| Crystal | Symmetry | Case | Functional | Incompressibility [GPa] | expt. |
|---|---|---|---|---|---|
| hexagonal HfFeGe | P-62m, no. 189 | - | r2SCAN | 146 | - |
| triclinic C16H15 | P-1, no. 2 | - | r2SCAN+rVV10 | 12 | - |
| tetragonal LuIn2Al | P4/mmm, no. 123 | - | PET-OMAD-S (machine-learned potential) | 72 | - |
| trigonal Sn4TeS7 | P3m1, no. 156 | - | LDA | 38 | - |
| triclinic Sr2As6O11 | P1, no. 1 | - | r2SCAN | 35 | - |
| orthorhombic Cs2VF6 | Cmcm, no. 63 | - | r2SCAN+U | 27 | - |
| monoclinic Ti9SnO20 | C2/m, no. 12 | - | r2SCAN | 202 | - |
| zinc-blende boron arsenide | - | r²SCAN-relaxed geometry | RPA | 142 | bulk modulus 148 GPa (zinc blende) |
| rhombohedral CsCd2BO3Cl2 | R32, no. 155 | - | SevenNet-l3i5 (machine-learned potential) | 21 | - |
| orthorhombic RhGeO4 | Cmmm, no. 65 | - | PBEsol | 246 | - |
| orthorhombic barium metasilicate | - | - | r2SCAN | 61 | - |
| tetragonal tungsten oxytetrachloride | I4, no. 79 | - | r2SCAN+rVV10 | 16 | - |
| AgTeOF3 | P42/n | - | r2SCAN | 41 | - |
| tetragonal HfPt8 | I4/mmm, no. 139 | - | PBEsol | 271 | - |
| orthorhombic ScCoSi | Pnma, no. 62 | - | r2SCAN | 127 | - |
| monoclinic FeCr(PO4)2 | P2_1/m, no. 11 | - | r2SCAN+U | 76 | - |
| C40 niobium disilicide | - | - | r2SCAN | 184 | bulk modulus 191.5 GPa (single crystal, resonant ultrasound spectroscopy) |
| infinite-layer LaNiO2 | - | - | BLYP | 134 | - |
| Al3SbTe3 | C2221 | - | r2SCAN+rVV10 | 36 | - |
| hexagonal Sc2Co3Ge | P6_3/mmc, no. 194 | - | r2SCAN | 132 | - |
| orthorhombic Ba2GaAsTe5 | Pnma, no. 62 | - | r2SCAN+rVV10 | 26 | - |
| rhombohedral LiBa2AgBr6 | R3, no. 146 | - | MACE-MPA-0 (machine-learned potential) | 13 | - |
| monoclinic La3Ag2Sn4 | C2/m, no. 12 | - | r2SCAN | 65 | - |
| tetragonal BaPt3P | P4/nmm, no. 129 | - | r2SCAN | 129 | - |